Calculated properties

* zinc-blende BeS (F-43m): HSE06+D3 atomic volume 14 Å3/atom
* La3Cu2Zn3 intermetallic (#63): r2SCAN atomic volume 22 Å3/atom
* SrCa2Ag3 intermetallic (#123): r2SCAN atomic volume 26 Å3/atom
* Mn5C2 (C2/c): r2SCAN atomic volume 10 Å3/atom [expt.: volume 9.66 Å³/atom (298 K, diffraction)]
* eta-phase CCo3W3: r2SCAN atomic volume 12 Å3/atom
* La2Ni3Al5 intermetallic (#36): r2SCAN atomic volume 18 Å3/atom
* GdN4NbSi (#33): r2SCAN atomic volume 14 Å3/atom
* CaNaO6TaTi (#7): r2SCAN atomic volume 11 Å3/atom
* ordered Mg0.5Zn0.5Se (#187), uniaxial [0001] strain of +3%: LDA atomic volume 23 Å3/atom
* NiMnAl2O6 (nickel manganese aluminum oxide) (#146): r2SCAN+U atomic volume 9 Å3/atom
* natisite-type GeNa2O5Ti: r2SCAN atomic volume 13 Å3/atom [expt.: volume 13.74 Å³/atom (diffraction)]
* ErMg5Rh6 intermetallic (#65): r2SCAN atomic volume 15 Å3/atom
* AuOP2Pr2 (#12): r2SCAN atomic volume 21 Å3/atom [expt.: volume 19.89 Å³/atom (293 K, diffraction)]
* Ba2Au3Al4As (P-4m2): PET-MAD-S 1.6 (machine-learned potential) atomic volume 23 Å3/atom
* boron nitride (#216), uniaxial [111] strain of +2.4%: LDA atomic volume 6 Å3/atom [expt.: unstrained BN (F-43m): volume 5.91 Å³/atom (diffraction)]
* ordered AlAs0.2Sb0.8 (#44), under 0.5 GPa pressure: vdW-DF2 atomic volume 31 Å3/atom